Crystal & Space group & System & Theory & Result & lab value \\
\hline
Sr$_{4}$CdO$_{5}$ & I4/mmm, #139 & - & PBEsol & single-crystal elastic constant C33 188.3 GPa; single-crystal elastic constant C44 52.66 GPa; Hill-averaged Poisson ratio 0.254; polycrystalline longitudinal sound velocity 5.553 km s⁻¹; transverse elastic wave velocity in the polycrystal 3.189 km s⁻¹; Θ$_{D}$ (elastic) 418.2 K & - \\
Bi$_{3}$Te$_{2}$Se & P$\bar{3}$m1, #164 & - & r2SCAN+rVV10 & D(E$_{F}$) 0.028 per eV per atom & - \\
Sc4BS3 & I4/mmm & spin-orbit: if heavy & r2SCAN & r2SCAN square-wire resistivity ρ (w = 8 nm, T = 300 K, any SOC correction included) 41.1 μΩ·cm & - \\
Fe$_{9}$Co$_{2}$Mn & P4/mmm, #123 & - & PBEsol & density of states within about 0.4 eV of the Fermi energy 0.957 states/eV per atom; spin polarization around the Fermi energy 18.13 %; Voigt–Reuss–Hill shear modulus 105.8 GPa; E$_{VRH}$ 274.1 GPa; single-crystal elastic constant C11 380.7 GPa; single-crystal elastic constant C12 106.2 GPa & - \\
SiO$_{2}$ & C2/c, #15 & - & HSE06 & calculated min. direct gap 7.49 eV; calculated fundamental gap including spin–orbit effects 7.43 eV & SiO2 (P3221): optical gap = 8.5 eV (the onset of absorption, not the exciton's peak, at 80 K, by optical absorption, on a single crystal); SiO2 (P42/mnm): optical gap = 8.75 eV (single crystal, 290 K, optical absorption threshold) \\
KLiMnBr$_{4}$ & P2$_{1}$/m, #11 & - & r2SCAN+U+rVV10 & K 3p PDOS per atom integrated over occupied states 6.0; barycentre of the filled part of the K 3p band referenced to the valence band edge E$_{v}$ -12.48 eV; Mn 3d PDOS per atom integrated over occupied states 5.2; barycentre of the filled part of the Mn 3d band referenced to the valence band edge E$_{v}$ -3.07 eV; Br 4p PDOS per atom integrated over occupied states 5.7; barycentre of the filled part of the Br 4p band referenced to the valence band edge E$_{v}$ -1.67 eV & - \\
K$_{2}$CaGeCl$_{6}$ & R3, #146 & - & r2SCAN+rVV10 & Ge quadrupolar coupling constant C$_{Q}$ (absolute value) 1.97 MHz; highest nuclear quadrupole resonance frequency of germanium 0.328 MHz & - \\
NaLiNi(PO$_{4}$)F & P2$_{1}$/c, #14 & T = 300 K & r2SCAN+U & lattice contribution to the thermal conductivity 2.4 W m⁻¹ K⁻¹; lattice thermal conductivity without isotope scattering 2.4 W m⁻¹ K⁻¹; lattice thermal conductivity including grain-boundary scattering (100 nm grains) 2.1 W m⁻¹ K⁻¹; lattice component of thermal diffusivity 0.85 mm²/s; C$_{V}$ 2.82 MJ/(m³ K); anharmonic linewidth/frequency (heat-capacity-weighted, %) 3.2 & - \\